First-principles data

| Formula | Space group | System | Method | Average volume per atom [A^3/atom] | measured |
|---|---|---|---|---|---|
| V3TiS8 | P63mc | - | DFT (r2SCAN) | 18.4 | - |
| AuBiS2 | R-3m | -1.5% biaxial strain in the (0001) plane | WC | 28.1 | - |
| Sc4Hf2AlInC2 | I4/mmm | - | DFT (PBEsol) | 17.8 | - |
| Zr6TiNb | I4/mmm | - | DFT (r2SCAN) | 21.9 | - |
| C14 Laves phase Mg2Dy | P63/mmc | - | DFT (r2SCAN) | 25.7 | volume 25.53 Å³/atom (diffraction) |
| BaSrIrMg | R3m | - | DFT (PBEsol) | 35.5 | - |
| AuNbTi2C | P4/mmm | - | DFT (r2SCAN) | 14.9 | - |
| AuPd9Fe2 | P4/mmm | - | DFT (r2SCAN) | 14.8 | - |